Simulation summary

Compound & Symmetry & Case & Theory & Remark & Result & measured \\
\hline
beta-Si3N4 & P63/m & Mg on Si's site next to Ti on Si's site & HSE06 hybrid DFT & some electrons of Mg_Si–Ti_Si(-3) may be the host's own & E$_{bind}$ for Mg$_\text{Si}$ (q = -2) + Ti$_\text{Si}$ (q = -1) → (Mg$_\text{Si}$-Ti$_\text{Si}$) (q = -3) (> 0 is attractive) -1.20 eV & - \\
La$_6$Bi$_3$Sb$_2$Te & C2/m & - & r2SCAN+rVV10 & - & bulk elastic modulus 56 GPa & - \\
Ta$_3$VPt$_4$ & Fmm2 & - & HSEsol & - & density of states N(E) averaged over approximately E$_F$ ± 0.4 eV 0.390 states/eV per atom; electron spin polarization in an energy window around E$_F$ -30.85 %; highest spin moment of any atom 1.669 μB; energy relative to the composition-weighted average of VPt and TaPt in their Pmma forms -82.82 meV/atom & - \\
Sb$_2$Te(0001) on top of TiO$_2$(100) (P4$_2$/mnm) & - & - & r2SCAN+rVV10 with HSE06 band edges & this method failed a lab check: a barrier's change between two metals on one substrate & Schottky barrier to the conduction band 0.48 eV; Schottky barrier to the valence band 2.90 eV & - \\
hausmannite (trimanganese tetroxide) & - & - & r2SCANh & - & stiffness matrix element C33 174 GPa; stiffness matrix element C44 54.9 GPa; stiffness matrix element C66 26.4 GPa & - \\
Sr2Zn3Al & P-6m2 & - & MACE-MPA-0 (machine-learned potential) & - & modulus of rigidity (Hill average) 19.88 GPa; VRH Young's modulus 50.01 GPa; stiffness matrix element C11 74.56 GPa; stiffness matrix element C12 27.02 GPa; stiffness matrix element C13 26.09 GPa; stiffness matrix element C33 32.33 GPa & - \\
Ca$_2$YP & P4/nmm & - & r2SCAN meta-GGA & - & volume 33.2 Å³/atom & - \\
CuGeAsSe & R3m & - & r2SCAN meta-GGA & - & elastic tensor component C$_{11}$ 111 GPa; elastic tensor component C$_{12}$ 55.0 GPa; elastic tensor component C$_{13}$ 40.3 GPa; elastic tensor component C$_{33}$ 142 GPa; elastic tensor component C$_{44}$ 31.8 GPa; elastic tensor component C$_{14}$ -8.2 GPa & - \\
MgPd$_4$Au$_4$ & I4/mmm & - & r2SCAN meta-GGA & - & magnetic moment 0.00 μB/atom & - \\
MgO & P42/mnm & -0.5% uniaxial strain along [110] & GGA-PBEsol & without LO-TO splitting & highest Γ-point phonon frequency 608 cm^-1 & unstrained MgO (rocksalt, Fm-3m): highest zone-centre phonon 396.5 cm⁻¹ (single crystal, 295 K, infrared reflectance) \\
La$_4$CuAu & Pnma & - & r2SCAN meta-GGA & - & mean atoms-in-molecules (AIM) basin volume for La 28.4 Å³; mean atoms-in-molecules (AIM) basin volume for Cu 27.3 Å³; mean atoms-in-molecules (AIM) basin volume for Au 34.4 Å³ & - \\
ZrMnAu2 & P4/mmm & - & r2SCAN meta-GGA & - & magnetic moment 0.89 μB/atom & - \\
Sr2InO3Br & P4/nmm & - & r2SCAN+rVV10 & - & hole effective mass m$_h$* in the (001) plane 0.58 m_e & - \\
I4/mmm ZrAl3(101) on Fm-3m Cu(100), fit 2 & - & - & r2SCAN+rVV10 & - & work of separation (WoS) 3.19 J m⁻²; shortest interfacial contact distance 2.29 Å; interfacial contact potential -0.206 eV & - \\
YGaI & P$\bar{3}$m1 & - & r2SCAN+rVV10 & - & ε$_1$ at 633 nm 8.7; imaginary part of the dielectric function at 633 nm 18 & - \\
Sr$_2$BiBr$_2$ & I4/mmm & - & SevenNet-0 (machine-learned potential) & - & bulk elastic modulus 33 GPa & - \\
Li2ZrSe2S & Immm & - & r2SCAN meta-GGA & - & splitting of the top two valence bands 0.09 eV & - \\
OsGe$_2$ (osmium digermanide) & C2/m & holes in the valence band & HSE06 + spin-orbit coupling & - & (PF/τ)_max (300 K) 14 ×10¹⁰ W/(m K² s); (PF/τ)_max (600 K) 40 ×10¹⁰ W/(m K² s); (PF/τ)_max (900 K) 62 ×10¹⁰ W/(m K² s) & - \\
La$_4$MgAg & P4/mmm & - & r2SCAN meta-GGA & - & lanthanum 5d density of states at the Fermi energy per eV per lanthanum atom 1.01; lanthanum 4f density of states at the Fermi energy per eV per lanthanum atom 0.10; silver 4d density of states at the Fermi energy per eV per silver atom 0.077 & - \\
Cs$_3$Ba$_2$NpS$_6$ & C2/m & - & r2SCAN+rVV10 & - & formation energy -1.86 eV/atom & - \\
ordered Hg$_{0.5}$Zn$_{0.5}$Se & P$\bar{4}$m2 & - & r2SCAN+rVV10 & - & specific heat at constant volume at 298 K 0.226 J/(g K) & - \\
B2 VMn & - & - & r2SCAN meta-GGA & - & V RMS displacement per axis at 298 K 0.061 Å; Mn RMS displacement per axis at 298 K 0.065 Å & - \\
SrGeSe2 & Pmc21 & holes & r2SCAN + spin-orbit coupling & The undoped crystal's own electrons and holes change the coefficient by 10 μV/K or more up to 10¹⁸ per cm³ at 900 K, and the second set's often at heavier doping and lower temperature too. Those values hang on the gap, and on giving electrons and holes the same relaxation time. r2SCAN usually makes a gap too narrow. HSE06 gives these bands a gap of 1.07 eV & (PF/τ)_max (300 K) 11 ×10¹⁰ W/(m K² s); (PF/τ)_max (600 K) 35 ×10¹⁰ W/(m K² s); (PF/τ)_max (900 K) 55 ×10¹⁰ W/(m K² s) & - \\
ordered ZrFeRhGa$_{0.5}$Al$_{0.5}$ & P$\bar{4}$m2 & - & r2SCAN meta-GGA & - & mean atoms-in-molecules (AIM) basin volume for Zr 12.9 Å³; mean atoms-in-molecules (AIM) basin volume for Fe 14.8 Å³; mean atoms-in-molecules (AIM) basin volume for Rh 21.4 Å³; mean atoms-in-molecules (AIM) basin volume for Ga 15.0 Å³; mean atoms-in-molecules (AIM) basin volume for Al 8.7 Å³ & - \\